DFT results

Within M06-HF, Hf₂SnSSe₅ [Cm] is found to have a calculated band gap of 5.01 eV.
When HfSe2 (P-3m1) at ambient pressure is measured, the band gap is 1.0 eV (295 K, scanning tunnelling spectroscopy). HfSe₂ [R3̄m] (P = 1 GPa) was studied in r2SCAN+D3(BJ) (remark: doubtful: two programs disagree under rev-vdW-DF2), where its calculated band gap equals 0.60 eV.
Mg₂CdZnTe₄ [Cm] (uniaxial [010] strain of -0.75%) was studied in HSE06, where its calculated band gap equals 2.30 eV.
Within r2SCAN, Cs₂KIrO₆ [Fm3̄m] is found to have a calculated band gap of 0.65 eV.
In the lab, InS (orthorhombic, Pnnm) shows a band gap of 2.11 eV (single crystal, 10 K, optical absorption). InS [P6₃/mmc] was studied in HSE06, where its calculated band gap equals 1.63 eV.
Experiment gives Li2ZnSnS4 (phase not stated) a band gap of 2.87 eV. Li₂ZnSnS₄ [Pmn2₁] was studied in HSE06, where its calculated band gap equals 3.03 eV.
NASICON-type NaSn₂(PO₄)₃ [R3̄] was studied in HSE06, where its calculated band gap equals 5.77 eV.
AgAu₅Sn₂ [I4/mmm] was studied in SOGGA, where its calculated band gap equals 0.00 eV.
CaFeCoSiP [Imm2] was studied in OFR2, where its calculated band gap equals 0.00 eV.
Within HSE06, Rb₆SeBr₂Cl₂ [C2/m] is found to have a calculated band gap of 2.46 eV.
Within HSE06, Fr₂MnTe₂ [Ibam] is found to have a calculated band gap of 2.71 eV.
As measured, Li2In2SiSe6 (Cc) has a band gap of 2.54 eV (powder). Li2In2SiSe6 [Cc] was studied in r2SCAN+D4, where its calculated band gap equals 1.99 eV.